Task: estimate the r2SCAN meta-GGA result for Hf4AuPN2 [P-6m2].
Answer: imaginary part of the interband dielectric function at 3 eV 11 and imaginary part of the interband dielectric function at 5 eV 5.5

Task: estimate the r2SCAN meta-GGA result for orthorhombic Ti2W3N5(015) [Amm2].
Answer: surface energy γ 2.59 J m-2

Q: What does r2SCAN with HSE06 band edges give for an ErSb/GaAs(001) stack (remark: this method failed a lab check: a barrier's change between two contacts on one III–V crystal; this method failed a lab check: a barrier's change between two nitrides or other such compounds on Si or Ge; 4f levels left out)?
A: The Schottky barrier height for electrons is 0.23 eV and the Schottky barrier height for holes is 1.00 eV.

Q: What does r2SCAN+U give for orthorhombic Ag2PuO4 [Cmmm]?
A: The Vzz at the Ag nucleus is -19.4 ×10²¹ V/m² and the Ag-site field-gradient asymmetry parameter is 0.22.

Task: estimate the r2SCAN meta-GGA result for CaIrInGa [C2/m].
Answer: number of electrons in occupied 4s states per Ga atom 1.3, occupied Ga 4s band center relative to the Fermi level -6.53 eV, number of electrons in occupied 4p states per Ga atom 2.3 and occupied Ga 4p band center relative to the Fermi level -3.09 eV

Q: What does r2SCAN+rVV10 give for P63/mcm Zr5Si3(0001) on I4/mcm TlInSe2(100) (remark: this method failed a lab check: work of separation)?
A: The work of separation W_sep is 2.03 J m-2.

Q: What does r2SCAN+U+rVV10 give for monoclinic MnGa2Br4Cl4 [C2/m]?
A: The atomic volume is 28.7 Å³/atom.

Task: estimate the r2SCAN with HSE06 band edges result for O vacancy in MgHf2O5 [Cmcm] (site 8f at 0 0.05 0.11) (remark: further charges may be stable).
Answer: transition level ε(-2/-1) measured from the VBM 6.06 eV and transition level ε(-2/-1) measured down from the CBM 0.40 eV

Q: What does r2SCAN+rVV10 give for trigonal TlPbBiCl6 [P-31c]?
A: The first-neighbor distance r(Bi–Cl) is 2.72 Å, the first-neighbor distance r(Pb–Cl) is 2.89 Å and the first-neighbor distance r(Tl–Cl) is 3.16 Å.

Task: estimate the r2SCAN meta-GGA result for Sr2RhPtZn6 [Fm-3m].
Answer: L* value 65, CIELAB a* 2, CIELAB yellow-blue coordinate b* -7 and CIE 1976 a,b chroma 8

Q: What does DFT (PBEsol) give for M-gadolinium niobate?
A: The wavenumber of the most intense infrared band is 558 1/cm, the intensity of the strongest infrared line is 1641 km/mol, the total infrared absorption intensity is 6933 km/mol and the ωLO,max is 818 1/cm.

Q: What does r2SCAN+rVV10 give for amorphous As38Se37Te25 (remark: a learned potential made the glass; this method failed its lab check; its conductivities tend to be low)?
A: The Allen–Feldman thermal conductivity κAF at T = 600 K is 0.141 W/m-K.

Task: estimate the r2SCAN meta-GGA result for tetragonal EuPdPtAl2 [P4/nmm].
Answer: absolute value of the spin moment μS at the Eu site (SOC included) 6.75 Bohr magnetons

Task: estimate the DFT (PBE) result for Ba2YInSe5 [Cmc21].
Answer: unit-cell parameter a 4.303 Å, unit-cell edge length b 19.117 Å and c-axis lattice parameter 13.482 Å
Experimentally, Ba2YInSe5 (Cmc21) has a = 4.252, b = 18.74, c = 13.271 Å (153 K, diffraction, on the paper's own axes).

Task: estimate the HSE06 with spin–orbit coupling result for holes in trigonal SrCaMg2Sn2 [P3m1].
Answer: Seebeck coefficient (1e+18 cm⁻³ doping, 900 K) -50 μV/K, Seebeck coefficient (1e+19 cm⁻³ doping, 900 K) -49 μV/K, Seebeck coefficient (1e+20 cm⁻³ doping, 900 K) -37 μV/K and Seebeck coefficient (1e+21 cm⁻³ doping, 900 K) 52 μV/K

Q: What does r2SCAN with HSE06 band edges give for a barium dopant on a rubidium site in hexagonal rubidium magnesium fluoride (2b position, fractional coordinates 0, 0, 0.25) (remark: further charges may be stable)?
A: The transition level ε(0/+1) measured from the VBM is 8.67 eV and the transition level ε(0/+1) measured down from the CBM is 0.62 eV.

Task: estimate the r2SCAN meta-GGA result for filled skutterudite NpFe4P12.
Answer: Np magnetic moment 3.19 Bohr magnetons and Fe magnetic moment -0.11 Bohr magnetons

Q: What does r2SCAN meta-GGA give for rhombohedral Sr3Pd8Pt [R-3m]?
A: The worst-axis ρ0λ is 42.6 ×10⁻¹⁶ Ω m².

Task: estimate the r2SCAN meta-GGA result for orthorhombic Ba(OCN)I [Pnma].
Answer: bulk modulus 30 GPa

Task: estimate the r2SCAN meta-GGA result for monoclinic Ni4GeSi3 [P21/m].
Answer: mean force-constant self-term for Ni 166 N/m, mean force-constant self-term for Ge 174 N/m and mean force-constant self-term for Si 165 N/m

Task: estimate the r2SCAN+U result for monoclinic Rb2NpCl4F2 [C2/m].
Answer: Cl quadrupolar coupling constant CQ (absolute value) 9.53 MHz, highest pure quadrupole resonance frequency of chlorine 5.03 MHz, Vzz at the F nucleus 3.66 ×10²¹ V/m² and F-site field-gradient asymmetry parameter 0.33

Task: estimate the r2SCAN meta-GGA result for Y2ZnS [Cmcm].
Answer: L* value 79, CIELAB a* 0.00, CIELAB yellow-blue coordinate b* 28 and CIE 1976 a,b chroma 28

Task: estimate the r2SCAN+D4 result for orthorhombic ammonia (NH3) [P212121].
Answer: atomic volume 7.1 Å³/atom

Q: What does HSE06 hybrid DFT give for monoclinic Cs4PbO4(100) [P21/c] (terminated by Cs over Cs and O, from the bulk band edges)?
A: The surface electron affinity χ is 0.25 eV.